Computed values

* WO2F (Pc): r²SCAN+U bulk modulus B 73 GPa
* Sn4S7Se (R3m): PBEsol bulk modulus B 40 GPa
* BaLa5Sb6 (C2/m): r²SCAN+rVV10 bulk modulus B 52 GPa
* Nb7Ti (I4/mmm): HSEsol bulk modulus B 179 GPa
* Nb2Pd9Zn (P4/mmm): r²SCAN bulk modulus B 195 GPa
* SrMg2Sn2O7 (I4/mmm): r²SCAN bulk modulus B 157 GPa
* Ca2Pt3ZnAl4 (P-4m2): r²SCAN bulk modulus B 102 GPa
* B4C (Cm): PET-OMAD, Reuss's bound at 300 K, on a structure that the potential relaxed and DFT didn't bulk modulus B 209 GPa; vs lab value: B4C (rhombohedral boron carbide, R-3m): bulk modulus = 233.3 GPa (ceramic, 300 K, resonant ultrasound spectroscopy)
* TaRhS4 (Pmn21): r²SCAN+rVV10 bulk modulus B 46 GPa
* Ca2Zn3In (Cm): r²SCAN bulk modulus B 49 GPa
* Y2Pd6Al (C2/m): r²SCAN+rVV10 bulk modulus B 137 GPa
* Ta3Nb2CN4 (P-6m2): PET-OMat-S (machine-learned potential) bulk modulus B 322 GPa
* MoSi2-type FeAl2: PET-OMAD-S (machine-learned potential) bulk modulus B 147 GPa
* Ba3MnS5 (I4/mcm): r²SCAN+rVV10 bulk modulus B 44 GPa
* NaSbTe2 (R-3m): r²SCAN+rVV10 bulk modulus B 34 GPa
* VCoP (Pnma): r²SCAN bulk modulus B 213 GPa
* CoNiCu2 (C2/m): EAM (force field) bulk modulus B 135 GPa
* Bi2Pd (I4/mmm): PET-OMAD-S (machine-learned potential) bulk modulus B 55 GPa
* CsK3ZnSb2 (P63/mmc): r²SCAN+rVV10 bulk modulus B 15 GPa
* Bi(SO4)F (C2/m): r²SCAN bulk modulus B 68 GPa
* InGa5NPAs4 (Pmm2): MACE-MPA-0 (machine-learned potential) bulk modulus B 72 GPa
* V6CoPt (Pm-3): r²SCAN bulk modulus B 223 GPa
* VPd2Zn (P4/mmm): PBEsol bulk modulus B 191 GPa
* Mg6HgO7 (Immm): PBEsol bulk modulus B 153 GPa
* La2ZnIn3 (Cm): r²SCAN bulk modulus B 58 GPa
* Mn3NbO8 (Cc): r²SCAN+U bulk modulus B 128 GPa
* Pa2ReC2 (I4/mmm): r²SCAN bulk modulus B 188 GPa
* Zr2CrSi2 (C2/m): r²SCAN bulk modulus B 138 GPa
* Tl2WCl6 (I4/mmm): r²SCAN bulk modulus B 19 GPa
* Gd11Y5O24 (C2): r²SCAN bulk modulus B 143 GPa
* MnPtIrO6 (P-31c): r²SCAN+U bulk modulus B 106 GPa
* CaCu(SeO3)2 (C2/c): r²SCAN bulk modulus B 57 GPa